Calculated properties

compound, symmetry, system, expt., theory, remark, result
Ag₂Ba₂F₇, "C2/m, No. 12", -, -, HSE06, -, largest unsigned sphere-projected magnetic moment among silver sites 0.32 μ_B; largest unsigned sphere-projected magnetic moment among fluorine sites 0.16 μ_B
Ni5Rh2Cu, I4/mmm, -, -, r²SCAN, -, ρλ product along the least favorable axis 9.47 ×10⁻¹⁶ Ω m²; spin polarization of the current 42 %
V3AlC2, P63/mmc, -, -, r2SCAN with the coupling to phonons, -, "r2SCAN electronic specific heat coefficient γ, including any spin-orbit correction 8.26 mJ/(mol K²)"
NiPt₉Ta₂, "P4/mmm, No. 123", -, -, GGA-PBEsol, -, formation energy per atom -0.52 eV/atom
Ag₃NbS₂Te₂, "Cmm2, No. 35", -, -, r2SCAN+rVV10, -, vib. free energy (50 K) 27 meV per atom; vib. free energy (100 K) 20 meV per atom; vib. free energy (200 K) -5 meV per atom; vib. free energy (298 K) -41 meV per atom; vib. free energy (600 K) -195 meV per atom; vib. free energy (1000 K) -458 meV per atom
SrAu2Zn4, P42/mnm, -, -, r²SCAN, -, Bader partial charge averaged over Sr sites 1.42 e; Bader partial charge averaged over Au sites -1.13 e; Bader partial charge averaged over Zn sites 0.21 e
In3GaSe2S2, R3m, -1% biaxial strain in the (0001) plane, -, PET-OMat-S+D3(BJ) (machine-learned potential), -, lowest optical phonon frequency at Γ (imaginary shown as negative) 20.37 cm^-1
AuS₂SeSnY, "Cmcm, No. 63", -, -, r2SCAN+rVV10, -, formation energy per atom -1.10 eV/atom
kagome-staircase nickel orthovanadate, -, -, "band gap 2.35 eV (Kagome staircase, commensurate antiferromagnetic state, single crystal, 1.6 K, optical absorption)", r²SCAN, -, theoretical band gap 2.03 eV
Cs2NpO2Br4, C2/m, -, -, HSE06, -, theoretical band gap 2.62 eV
hydronium nitrate, "R3c, No. 161", -, -, HSE06, -, theoretical band gap 5.79 eV
trigonal barium antimonate (101̄2) on an orthorhombic Ta₃I₇(001) substrate, -, -, -, r2SCAN+rVV10, -, work per unit area to separate the interface into two free surfaces 0.24 J/m^2; shortest interatomic distance across the interface 2.91 Å; interface dipole barrier 0.32 eV
HfIrMgPd, "F4̄3m, No. 216", -, -, r²SCAN, -, absorption cross section per unit volume of a small sphere in water from 400 to 700 nm 24 μm²/μm³; absorption cross section per unit volume of a small sphere in water from 700 to 1350 nm 4.8 μm²/μm³
Al₂AuSc₂, "P4/mbm, No. 127", -, -, r²SCAN, -, L* 75; redness (a*) -2; b* (CIELAB color) -2; metric chroma C*_ab 3
Al₂Ge₂O₈Sr, "P3̄, No. 147", holes, -, HSE06 + SOC, "The holes are so heavy that they may hop rather than move in bands, which the calculation assumes", thermopower at 300 K for a doping level of 1e+18 cm⁻³ 764 μV K⁻¹; thermopower at 300 K for a doping level of 1e+19 cm⁻³ 565 μV K⁻¹; thermopower at 300 K for a doping level of 1e+20 cm⁻³ 367 μV K⁻¹; thermopower at 300 K for a doping level of 1e+21 cm⁻³ 165 μV K⁻¹
Co₈Ti, "I4/mmm, No. 139", -, -, PBEsol+DMFT, -, maximum long-time d-shell magnetic moment in the paramagnetic phase 0.569 μ_B; maximum instantaneous local moment of a d shell 1.609 μ_B; quasiparticle mass enhancement 1.880
Ce₃Li₃S₈Ti, "R3̄m, No. 166", -, -, HSE06, -, theoretical band gap 2.05 eV
Mo3Ni5, Pmm2, -, -, AM05, doubtful: it includes the strain energy of another functional's geometry, formation energy per atom 0.04 eV/atom
β-vanadium oxysulfate, "Pnma, No. 62", for T = 600 K, -, r2SCAN+U, -, isochoric heat capacity per unit volume 3.01 MJ/(m³ K)
I-42d SiO2(101) on F-43m GaN(110), -, -, "the interface of GaN with SiO2: valence band offset 2 eV (GaN's edge is the higher, plasma oxidation of Si, XPS), conduction band offset 3.6 eV (SiO2's edge is the higher, plasma oxidation of Si, XPS)", r2SCAN+rVV10 with HSE06 band edges, -, VBO (SiO₂ relative to GaN) -1.92 eV; CBO (SiO₂ relative to GaN) 2.90 eV
SrBi3CuS6, Pmc21, -, -, r²SCAN, -, elastic stiffness C11 104 GPa; elastic stiffness C12 31.3 GPa; elastic stiffness C13 23.7 GPa; elastic stiffness C22 68.3 GPa; elastic stiffness C23 27.5 GPa; elastic stiffness C33 48.8 GPa
Ca3As4, Fdd2, "(101) surface, ending in As over As and Ca, from the bulk band edges", -, r2SCAN+rVV10, -, E_vac − E_CBM 3.63 eV
GeHf₄Sn₃, "P4̄3m, No. 215", -, -, r²SCAN, -, density ρ 7.193 g/cm3; average nearest-neighbor distance 2.705 Å; cell length a 6.413 Å; mean Hf-site bond distance (CN = 4) 2.780 Å
Al₄BaO₈Sr, "P3̄1m, No. 162", -, -, r²SCAN, -, electron DOS effective mass 0.42 m0; electron effective density of states (Nc) at 300 K 6.7e+18 per cm³; gap to the next-higher conduction band 1.88 eV; hole effective mass m_p* 5.1 m0; density of states effective mass of holes 8.1 m0; valence band effective density of states N_v at 300 K 5.8e+20 per cm³